HSE gives K$_4$MgO$_{12}$Pu$_3$ (space group Im-3m, cubic) a calculated bandgap of 2.11 eV. r²SCAN predicts that AuInYZn (space group F-43m, cubic) has a volume per atom of 20.4 Å³/atom. r²SCAN predicts that Mg2Rh2P (space group P4/mbm) has an avg. Bader vol. (Mg) of 6.0 Å^3, an avg. Bader vol. (Rh) of 23.9 Å^3 and an avg. Bader vol. (P) of 18.8 Å^3. r²SCAN predicts that Sc6RuTe2 (space group P-62m) has a cell parameter a of 7.743 Å, a length of lattice vector c of 3.847 Å, a ρ of 5.205 g/cm^3, a mean NN distance of 2.854 Å, a minimum first-shell coordination distance d$_{min}$ of Sc of 2.663 Å and a longest Sc–X distance (X = first-shell neighbor) of 3.483 Å. As measured, Sc6RuTe2 (P-62m) has a = 7.719 Å (polycrystal, 295 K, powder X-ray diffraction). Boltzmann equation in r2SCAN+rVV10 predicts that BaGeP$_2$ (space group I-42d, tetragonal) (temperature: 300) has a r²SCAN+rVV10 κ$_l$,avg at T = 300 K of 1.64 W/(m·K), a 300 K lattice thermal conductivity (LTC) in the lowest-κ direction from r2SCAN Boltzmann transport calculations of 1.16 W/(m·K), a ratio of maximum to minimum directional lattice thermal conductivity at 300 K from the Boltzmann transport equation with the r2SCAN functional of 1.62, a r2SCAN Boltzmann-equation mean phonon linewidth relative to frequency at 300 K of 2.70 % and an off-diagonal fraction κ$_{OD}$/κ$_L$ at 300 K (BTE, r2SCAN) of 7.78 %. r2SCAN+rVV10 with HSE06 band edges predicts that a rhombohedral RbYS$_2$(10-14)/hexagonal SrP(10-10) heterostructure has a valence band offset of RbYS$_2$ with respect to SrP of -2.18 eV and a conduction band offset of RbYS$_2$ with respect to SrP of -0.10 eV. r2SCAN+U shifted to the HSE06 gap predicts that CrCuFeO$_4$ (space group P4$_1$22, tetragonal) has a long-wavelength limit of the optical refractive index n$_∞$ of 2.48, an ε$_∞$ of 6.17, a refractive index at 589 nm of 3.06, a Δn(λ → ∞) of 0.089, a refractive-index anisotropy at 589 nm of 0.151 and an optical absorption edge at 1 μm⁻¹ (direct transitions only) of 2.28 eV. r²SCAN predicts that Ca$_4$N$_4$Os (space group P-1, triclinic) has a total magnetic moment per atom of 0.00 Bohr magnetons per atom.